Calculations on ordered Ba0.25Ca0.75Se (P4/mmm) (at 2 GPa) with r2SCAN meta-GGA yield a V/N of 28.1 Å³ per atom. With GFN1-xTB (tight binding), we obtain for graphite (C) (P63/mmc) a V/N of 8.5 Å³ per atom. As measured, C (P63/mmc) has a volume of 8.82 Å³/atom (diffraction). Calculations on Ti8Co3Ag (P4/mmm) with r2SCAN meta-GGA yield a V/N of 15.1 Å³ per atom. With PET-OMAD-S (machine-learned potential), we obtain for CsIrS2 (P63/mmc) a V/N of 21.5 Å³ per atom. Calculations on NaZr2BiTe2 (R-3m) (at 4.5 GPa) with rMS-RPBEl yield a V/N of 26.1 Å³ per atom. With r2SCAN meta-GGA, we obtain for Cu1 Mn3 O16 P4 (Pm) a V/N of 11.0 Å³ per atom. With r2SCAN meta-GGA, we obtain for CaAu11Al (C2/m) a V/N of 18.8 Å³ per atom. With GGA-PBEsol, we obtain for vanadium (Fddd) a V/N of 13.1 Å³ per atom. Experiment gives V (Im-3m) a volume of 13.85 Å³/atom (diffraction).